{"compound": "tetragonal Ni4Ir", "space_group": "No. 139", "method": "r2SCAN", "bulk modulus [GPa]": 233}
{"compound": "K2VF6", "space_group": "C2/m", "method": "HSE06", "calculated band gap [eV]": 3.23}
{"compound": "trigonal Nb3SeBr4Cl3", "space_group": "No. 156", "method": "HSE06", "calculated layer band gap [eV]": 1.74}
{"compound": "YAg2ScO4", "space_group": "P-3m1", "system": "at 600 K", "method": "r2SCAN", "lattice thermal conductivity (a) [W/(m K)]": 4.2, "lattice thermal conductivity (b) [W/(m K)]": 4.2, "lattice thermal conductivity (c) [W/(m K)]": 5.9}
{"compound": "triclinic Sb8Se9S3", "space_group": "No. 2", "method": "r²SCAN+rVV10", "isochoric specific heat at 298 K [J/(g K)]": 0.269}
{"compound": "21R-silicon carbide", "space_group": "No. 160", "system": "at a temperature of 300 K", "method": "r2SCAN", "lattice thermal conductivity [W/(m K)]": 370, "isotopically pure lattice thermal conductivity [W/(m K)]": 410, "lattice thermal conductivity in 100 nm grains [W/(m K)]": 87, "lattice thermal diffusivity [mm²/s]": 170, "isochoric heat capacity [MJ/(m³ K)]": 2.15, "heat capacity weighted anharmonic linewidth percent of frequency": 0.13, "measured": "SiC (6H, P63mc): thermal conductivity = 4.9 W/(cm K) (298 K)"}
{"compound": "zinc-blende SiGe", "space_group": "F-43m", "system": "B on Si's site next to Ga on Si's site, an ordered alloy", "method": "HSE06", "remark": "B_Si–Ga_Si(-2) can rearrange into a lower defect; B_Si(-1) can rearrange into a lower defect", "binding energy (positive if they attract) (Fermi level at the valence band's top) [eV]": -0.27, "binding energy (positive if they attract) (Fermi level at mid-gap) [eV]": -0.27, "binding energy (positive if they attract) (Fermi level at the conduction band's bottom) [eV]": -0.27, "binding energy (positive if they attract) (between neutral defects) [eV]": -0.27}
{"compound": "Lu4MgGe4", "space_group": "Pnma", "method": "r²SCAN, harmonic", "top of the phonon spectrum by r2SCAN [cm⁻¹]": 291, "lowest phonon among the waves that double the cell (negative if imaginary) by r2SCAN [cm⁻¹]": 26, "ratio of the lowest phonon gap's upper edge to its lower (1 if there is no gap) by r2SCAN": 1.06, "root-mean-square displacement of Ge along one axis at 0 K by r2SCAN [Å]": 0.0416, "mean frequency of Ge's vibrations by r2SCAN [cm⁻¹]": 155, "mean force constant of Ge by r2SCAN [N/m]": 113}
{"compound": "Ni2CuSi2", "space_group": "Cmcm", "method": "r2SCAN", "magnetic moment [μB/atom]": 0.00}
{"compound": "ZrSnO4", "space_group": "Cmmm", "method": "PBEsol", "shear modulus [GPa]": 91, "Young's modulus [GPa]": 237}
{"compound": "orthorhombic RhSiSe", "space_group": "No. 61", "method": "r²SCAN+rVV10", "volume [Å³/atom]": 16.8}
{"compound": "monoclinic Na3Ni2ScO6", "space_group": "No. 12", "method": "r²SCAN+U shifted to the HSE06 gap", "refractive index at long wavelengths": 2.13, "electronic permittivity": 4.54, "refractive index at 589 nm": 2.31, "birefringence at long wavelengths": 0.468, "birefringence at 589 nm": 0.640, "onset of direct absorption at 1 per μm [eV]": 2.39}
{"compound": "tetragonal SrCoAl6", "space_group": "No. 123", "method": "r2SCAN", "resistivity at 300 K [μΩ cm]": 15.4}
{"compound": "C14H15NO4", "space_group": "P-1", "method": "r²SCAN+rVV10", "hole mass (at 11° from [1−10]) [m_e]": 1.8, "hole mass (at 9° from [110]) [m_e]": 3.3}
{"compound": "lonsdaleite-type tin", "system": "biaxially strained by -1.5% in the (0001) plane, cell otherwise fixed", "method": "GFN1-xTB (tight binding)", "remark": "without LO-TO splitting", "highest zone-center phonon [cm-1]": 231, "measured": "unstrained Sn (beta-Sn, body-centred tetragonal, I41/amd): highest zone-centre phonon = 125.1 cm⁻¹ (300 K, Raman scattering)"}
{"compound": "orthorhombic LiGdSiO4", "space_group": "No. 62", "method": "r2SCAN", "volume [Å³/atom]": 12.2}
{"compound": "orthorhombic BaLaAuSeS2", "space_group": "No. 63", "system": "hydrogen in an interstitial position (H_{i}), under the most favorable growth conditions for the defect", "method": "r²SCAN+rVV10 with HSE06 band edges", "formation energy with Fermi level in mid gap [eV]": 1.45}
{"compound": "Ta4Nb4NiPd3", "space_group": "I4mm", "system": "at 3 GPa", "method": "r²SCAN+SOC", "volume [Å³/atom]": 16.3}
{"compound": "CaLaAuSi3", "space_group": "Fmmm", "method": "r2SCAN", "wavelength (dip in reflectance) [nm]": 650, "reflectance (dip in reflectance) [%]": 42}
{"compound": "monoclinic Ca2LuRuO6", "space_group": "No. 14", "system": "at a temperature of 600 K", "method": "r2SCAN", "lattice thermal conductivity (a) [W/(m K)]": 2.1, "lattice thermal conductivity (b) [W/(m K)]": 2.1, "lattice thermal conductivity (c) [W/(m K)]": 2.1}
{"compound": "tetragonal HgCd2", "space_group": "No. 139", "method": "r2SCAN", "states at the Fermi level per eV per atom of its element (Hg 5d)": 0.008, "states at the Fermi level per eV per atom of its element (Cd 4d)": 0.003}
{"compound": "orthorhombic TiV2Pd", "space_group": "No. 40", "method": "r2SCAN", "states at the Fermi level per eV per atom of its element (Ti 3d)": 0.78, "states at the Fermi level per eV per atom of its element (V 3d)": 0.98, "states at the Fermi level per eV per atom of its element (Pd 4d)": 0.25}
{"compound": "hexagonal Ba3Sc2TeO9", "space_group": "No. 186", "method": "r2SCAN", "mean Bader basin volume (Ba) [Å³]": 23.0, "mean Bader basin volume (Sc) [Å³]": 8.3, "mean Bader basin volume (Te) [Å³]": 8.3, "mean Bader basin volume (O) [Å³]": 13.9}
{"compound": "hexagonal HfVPd6", "space_group": "No. 194", "method": "r2SCAN", "formation energy [eV/atom]": -0.58}